First-principles data

NaMgAlF₆ in R3 was studied in r2SCAN, where its energy of formation equals -3.68 eV/atom. BaAuSn₂Ge in I4mm was studied in PBE, where its energy of formation equals -0.50 eV/atom. Ti4Ga3 in P6/mmm was studied in r2SCAN, where its energy of formation equals -0.48 eV/atom. CuZnSb in F4̄3m was studied in HSE06, where its energy of formation equals 0.07 eV/atom. MgBeSe₂ in P3m1 was studied in LDA, where its energy of formation equals -0.93 eV/atom. Experiment gives AuBr (P42/ncm) a formation enthalpy of -14 kJ/mol (powder, 298.15 K, evaluated thermochemical table). P-gold(I) bromide was studied in vdW-DF-cx, where its energy of formation equals -0.03 eV/atom. Within MACE-MPA-0 (machine-learned potential), ZrTi2TaN4 in P4mm is found to have an energy of formation of -1.54 eV/atom. Within PBEsol, La2MgTl in Fm-3m is found to have an energy of formation of -0.29 eV/atom. Within r2SCAN, CaSc2ThO6 in Pmn21 is found to have an energy of formation of -3.79 eV/atom. RuIrBeO in P3m1 was studied in r2SCAN, where its energy of formation equals -1.41 eV/atom. In the lab, AuIn2 (Fm-3m) shows a formation enthalpy of -18 kcal/mol (298.15 K). AuIn₂ in Fmm2 was studied in r2SCAN, where its energy of formation equals -0.18 eV/atom. In experiments on NbB2 (P6/mmm), the formation enthalpy is -251 kJ/mol (298 K). Within r2SCAN, AlB2-type niobium diboride is found to have an energy of formation of -0.76 eV/atom.